Task: estimate the DFT-r2SCAN result for Mg5Pd2Sn4 [Pbam].
Answer: N(E_F) with SOC 0.30 per eV per atom

Task: estimate the r2SCAN+rVV10 result for Cmcm ScGe(111) on P63/mmc TiSe(10-10).
Answer: ideal work of separation (W_sep) 1.23 J/m², minimum distance across the interface d_min 2.49 Å and work function of ScGe minus that of TiSe 0.21 eV

Task: estimate the DFT-r2SCAN result for MgVNi2 [P4/mmm].
Answer: zz component of the Mg electric-field-gradient tensor in its principal axis system -1.32 ×10²¹ V/m², EFG asymmetry parameter η at the Mg site 0.00, magnitude of e²qQ/h at the Mg site 6.35 MHz, highest Mg NQR frequency 1.90 MHz, zz component of the V electric-field-gradient tensor in its principal axis system 1.37 ×10²¹ V/m² and EFG asymmetry parameter η at the V site 0.00

Q: What does DFT-r2SCAN give for Y3CuSnS7 [P63]?
A: The zz component of the Y electric-field-gradient tensor in its principal axis system is -5.20 ×10²¹ V/m², the EFG asymmetry parameter η at the Y site is 0.21, the zz component of the Cu electric-field-gradient tensor in its principal axis system is 9.59 ×10²¹ V/m², the EFG asymmetry parameter η at the Cu site is 0.00, the magnitude of e²qQ/h at the Cu site is 51.0 MHz and the highest Cu NQR frequency is 25.5 MHz.

In experiments on As2Cs2Sn (Ibam), the volume is 39.40 Å³/atom (diffraction).
Q: What does r2SCAN+rVV10 give for As2Cs2Sn [Ibam]?
A: The V/N is 39.3 Å³ per atom.

Q: What does r2SCAN+rVV10 with HSE06 band edges give for N on O's site in SnHPO4 [P21/c] (site 4e at 0.49 0.08 0.77, in equilibrium with the phases into which the crystal would decompose) (remark: further charges may be stable)?
A: The defect formation energy at the valence band maximum (q = 0) is 1.64 eV and the defect formation energy at the valence band maximum (q = -1) is 3.11 eV.

Task: estimate the r2SCAN+rVV10 result for Br4GaIn2K [P2/m].
Answer: m*_DOS (electrons) 0.40 m0, CB effective density of states at room temperature 6.4e+18 cm⁻³, energy offset of the second conduction band from the first 0.31 eV, hole eff. mass 0.33 m0, hole DOS effective mass 0.48 m0 and N_V (300 K) 8.3e+18 cm⁻³

Task: estimate the r2SCAN+rVV10 with HSE06 band edges result for rhombohedral RbTbSe2(10-14) covered by X1-La2SiO5(100) (remark: 4f levels left out).
Answer: valence-band offset (La2SiO5 minus RbTbSe2) -1.71 eV and conduction-band offset (La2SiO5 minus RbTbSe2) 1.99 eV